Measured properties

GdScO3 (Pnma, Z = 4, diffraction) | measured | volume of the conventional unit cell 249.5 Å³
Sr3Ge2O4Se3 (trigonal, R3m, hexagonal axes, 36 atoms per cell) | measured | volume of the conventional unit cell 767.7 Å³
PbTe (Fm-3m, 8 atoms per cell, 286 K) | measured | volume of the conventional unit cell 268.3 Å³
C5H3F2O2 (P21/c, Z = 4, 296 K, diffraction) | measured | volume of the conventional unit cell 516.1 Å³
Tb2O2Bi (ThCr2Si2 type, I4/mmm, 10 atoms per cell) | measured | volume of the conventional unit cell 202.2 Å³
Si (Fd-3m, 8 atoms per cell, 298 K, diffraction) | measured | volume of the conventional unit cell 160.1 Å³
TiBr4 (cubic, Pa-3, 40 atoms per cell, X-ray diffraction) | measured | volume of the conventional unit cell 1443 Å³
Lu2Ga3Co (P63/mmc, 24 atoms per cell, diffraction) | measured | volume of the conventional unit cell 443 Å³
SnO2 (P42/mnm, 6 atoms per cell, powder, Guinier X-ray diffraction) | measured | volume of the conventional unit cell 71.51 Å³
K2NaAlF6 (cubic Fm3m elpasolite, Fm-3m, 40 atoms per cell, X-ray diffraction) | measured | volume of the conventional unit cell 535.2 Å³
HoGe2Pd2 (I4/mmm, 10 atoms per cell, diffraction) | measured | volume of the conventional unit cell 177.8 Å³
YbTe (NaCl type, Fm-3m, 8 atoms per cell) | measured | volume of the conventional unit cell 254.8 Å³